compound	space group	system	functional	remark	result	measured
hexagonal Co2 Mo1 Pt3	P6̄m2, hexagonal	-	PBEsol+DMFT	-	electronic specific-heat coefficient γ 123.60 mJ/(mol K²)	-
orthorhombic Cu1 Mg3 Ni2	Cmmm, orthorhombic	-	r2SCAN	-	E_hull 67 meV per atom; cohesion energy 3.12 eV/atom; Fermi-level density of states 0.45 per eV per atom; band-structure Sommerfeld coefficient γ_band 6.30 mJ/(mol K²); theoretical density 4.95 g/cm³	-
amorphous Si₀.₈₄Ba₀.₁₆O₁.₈₄	-	-	r2SCAN+rVV10	a learned potential made the glass	vibrational entropy at 300 K 1.98 k_B per atom; E_ZPE 97.3 meV per atom	-
Y4RhPt3	Pmm2	-	r2SCAN	-	E_hull 21 meV per atom; cohesion energy 6.08 eV/atom; Fermi-level density of states 0.70 per eV per atom; band-structure Sommerfeld coefficient γ_band 13.28 mJ/(mol K²); theoretical density 9.91 g/cm³; formation energy with SOC -1.184 eV/atom	-
Ruddlesden–Popper Sr₄Ru₃O₁₀	Cmce, orthorhombic	-	r2SCAN	-	C_V at 50 K 65 J/(mol K); C_V at 100 K 167 J/(mol K); C_V at 200 K 292 J/(mol K); C_V at 298 K 348 J/(mol K); C_V at 600 K 401 J/(mol K); C_V at 1000 K 415 J/(mol K)	-
hexagonal As1 C3 Nb2 Zr2	P6₃/mmc, hexagonal	-	r2SCAN, harmonic	-	upper bound over lower bound of the lowest forbidden phonon frequency range (DFT-r2SCAN, 1 if there is none) 1.51; r2SCAN zero-point vibrational energy 59.3 meV per atom; lattice vibrational entropy (r2SCAN, T = 298 K) 164.0 J/(mol K)	-
cubic Ag1 Au1 Hf1 In1	F4̄3m, cubic	-	r2SCAN	-	E_hull 130 meV per atom; cohesion energy 4.02 eV/atom; Fermi-level density of states 0.31 per eV per atom; band-structure Sommerfeld coefficient γ_band 2.96 mJ/(mol K²); theoretical density 13.06 g/cm³; formation energy with SOC -0.270 eV/atom	-
ZrCo2Ga	Fm-3m	on the lattice of ZrPd2Ga	PBEsol+DMFT	-	electronic specific-heat coefficient γ 45.96 mJ/(mol K²)	-
triclinic Co1 Ni1 Zr2	P1̄, triclinic	-	r2SCAN	-	E_hull 60 meV per atom; cohesion energy 5.52 eV/atom; Fermi-level density of states 0.85 per eV per atom; band-structure Sommerfeld coefficient γ_band 8.00 mJ/(mol K²); theoretical density 7.67 g/cm³	-
MoRu3	Pmmn	-	r2SCAN	-	E_hull 15 meV per atom; cohesion energy 6.17 eV/atom; Fermi-level density of states 0.98 per eV per atom; band-structure Sommerfeld coefficient γ_band 9.24 mJ/(mol K²); theoretical density 11.85 g/cm³	-
tetragonal Ag3 Co1 Y4	P4/mmm, tetragonal	-	r2SCAN	-	E_hull 5 meV per atom; cohesion energy 3.99 eV/atom; Fermi-level density of states 0.66 per eV per atom; band-structure Sommerfeld coefficient γ_band 12.48 mJ/(mol K²); theoretical density 6.73 g/cm³	-
tetragonal Ho2 Re3 Si5	P4/mnc, tetragonal	-	r2SCAN	4f levels left out	E_hull 0.0 meV per atom; Fermi-level density of states 0.36 per eV per atom; band-structure Sommerfeld coefficient γ_band 8.6 mJ/(mol K²); theoretical density 10.43 g/cm³; formation energy with SOC -0.622 eV/atom	-
rhombohedral Au2 N1 Ni6 S1	R3̄m, rhombohedral	-	r2SCAN	-	E_hull 74 meV per atom; cohesion energy 4.31 eV/atom; Fermi-level density of states 0.71 per eV per atom; band-structure Sommerfeld coefficient γ_band 16.8 mJ/(mol K²); theoretical density 10.76 g/cm³; formation energy with SOC -0.057 eV/atom	-
rhombohedral La2 Mg5 Zn12	R3̄m, rhombohedral	-	r2SCAN	-	E_hull 32 meV per atom; cohesion energy 2.03 eV/atom; Fermi-level density of states 0.29 per eV per atom; band-structure Sommerfeld coefficient γ_band 12.9 mJ/(mol K²); theoretical density 5.70 g/cm³	-
monoclinic Hf1 N4 Sc2 Zr1	P2/m, monoclinic	-	r2SCAN	-	E_hull 10 meV per atom; cohesion energy 7.01 eV/atom; Fermi-level density of states 0.23 per eV per atom; band-structure Sommerfeld coefficient γ_band 4.32 mJ/(mol K²); theoretical density 7.45 g/cm³; formation energy with SOC -2.101 eV/atom	-
tetragonal Ga4 In1 Ir1 Y1	P4/mmm, tetragonal	-	r2SCAN	-	E_hull 29 meV per atom; cohesion energy 4.15 eV/atom; Fermi-level density of states 0.25 per eV per atom; band-structure Sommerfeld coefficient γ_band 4.13 mJ/(mol K²); theoretical density 8.43 g/cm³; formation energy with SOC -0.579 eV/atom	-
orthorhombic Al1 Ca1 Sr1	Pnma, orthorhombic	-	r2SCAN	-	E_hull 48 meV per atom; cohesion energy 2.64 eV/atom; Fermi-level density of states 0.73 per eV per atom; band-structure Sommerfeld coefficient γ_band 5.19 mJ/(mol K²); theoretical density 2.45 g/cm³	-
cubic Co4 Ga1 Se8	F4̄3m, cubic	-	r2SCAN	-	E_hull 28 meV per atom; cohesion energy 3.61 eV/atom; Fermi-level density of states 0.72 per eV per atom; band-structure Sommerfeld coefficient γ_band 22.1 mJ/(mol K²); theoretical density 6.13 g/cm³	-
hexagonal Ga1 Ir3 Sc2	P6₃/mmc, hexagonal	-	r2SCAN	-	E_hull 48 meV per atom; cohesion energy 6.28 eV/atom; Fermi-level density of states 0.43 per eV per atom; band-structure Sommerfeld coefficient γ_band 6.12 mJ/(mol K²); theoretical density 12.45 g/cm³; formation energy with SOC -0.904 eV/atom	-
monoclinic As4 Se1 Sn5	C2/m, monoclinic	-	r2SCAN	-	E_hull 50 meV per atom; cohesion energy 3.13 eV/atom; Fermi-level density of states 0.44 per eV per atom; band-structure Sommerfeld coefficient γ_band 10.3 mJ/(mol K²); theoretical density 6.64 g/cm³; formation energy with SOC -0.096 eV/atom	-
amorphous Ge₃₃Te₆₇	-	-	r2SCAN+rVV10	a learned potential made the glass	vibrational entropy at 300 K 5.66 k_B per atom; E_ZPE 20.2 meV per atom	-
MgCr2O4	Cmcm	-	r2SCAN+U	-	C_V at 50 K 7.7 J/(mol K); C_V at 100 K 35.0 J/(mol K); C_V at 200 K 92.4 J/(mol K); C_V at 298 K 126.0 J/(mol K); C_V at 600 K 159.6 J/(mol K); C_V at 1000 K 169.4 J/(mol K)	MgCr2O4 (Fd-3m): heat capacity 126.8 J/(mol K) (298.15 K, evaluated compilation)
hexagonal Co1 Cu7	P6̄m2, hexagonal	-	PBEsol+DMFT	-	electronic specific-heat coefficient γ 35.600 mJ/(mol K²)	-
tetragonal Al1 Mg5 Pd1	P4/mmm, tetragonal	-	r2SCAN	-	E_hull 71 meV per atom; cohesion energy 2.54 eV/atom; Fermi-level density of states 0.34 per eV per atom; band-structure Sommerfeld coefficient γ_band 5.60 mJ/(mol K²); theoretical density 2.97 g/cm³	-
Sr2Ag9Zn6	P6/mmm	-	r2SCAN	-	E_hull 103 meV per atom; cohesion energy 2.33 eV/atom; Fermi-level density of states 0.32 per eV per atom; band-structure Sommerfeld coefficient γ_band 12.9 mJ/(mol K²); theoretical density 7.16 g/cm³	-
orthorhombic Co5 In1	Cmmm, orthorhombic	-	r2SCAN	-	E_hull 138 meV per atom; cohesion energy 4.20 eV/atom; Fermi-level density of states 0.85 per eV per atom; band-structure Sommerfeld coefficient γ_band 12.06 mJ/(mol K²); theoretical density 9.02 g/cm³	-
rhombohedral Ru1 Zr1	R3̄m, rhombohedral	-	r2SCAN	-	mean linear expansion coefficient α at 300 K 6.173 10⁻⁶/K; Grüneisen coefficient at a temperature of 300 K 1.579; C_p at 300 K 47.76 J/(mol K); standard entropy at 298.15 K 62.54 J/(mol K)	-
monoclinic Ni4 O5 Zn1	C2/m, monoclinic	-	r2SCAN+U, quasi-harmonic to first order, at constant pressure, with the electrons' part, if any	-	heat capacity at constant pressure at 300 K (r2SCAN+U) 208 J/(mol K)	-
AgCo2O4	P2/c	-	PET-OMat, harmonic, on a structure that the potential relaxed and DFT didn't	-	MLIP ratio of the top to the bottom of the first phonon gap (1 if gapless) 1; vibrational zero-point energy calculated with a machine learning force field 71.0 meV per atom; S_vib (298 K, MLIP) 124.6 J/(mol K)	-
monoclinic As1 Ge1 Sc4 Se2	P2/m, monoclinic	-	r2SCAN	-	E_hull 0.0 meV per atom; cohesion energy 5.10 eV/atom; Fermi-level density of states 0.25 per eV per atom; band-structure Sommerfeld coefficient γ_band 4.72 mJ/(mol K²); theoretical density 4.87 g/cm³	-
rhombohedral Cu3 Mg2 O6 Sb1	R3̄c, rhombohedral	-	r2SCAN	-	entropy of lattice vibrations at 50 K 20 J/(mol K); entropy of lattice vibrations at 100 K 66 J/(mol K); entropy of lattice vibrations at 200 K 160 J/(mol K); entropy of lattice vibrations at 298 K 241 J/(mol K); entropy of lattice vibrations at 600 K 420 J/(mol K); entropy of lattice vibrations at 1000 K 565 J/(mol K)	-
monoclinic Bi1 O4 Y1	P2/c, monoclinic	-	r2SCAN, harmonic	-	upper bound over lower bound of the lowest forbidden phonon frequency range (DFT-r2SCAN, 1 if there is none) 1; r2SCAN zero-point vibrational energy 60.6 meV per atom; lattice vibrational entropy (r2SCAN, T = 298 K) 128.4 J/(mol K)	-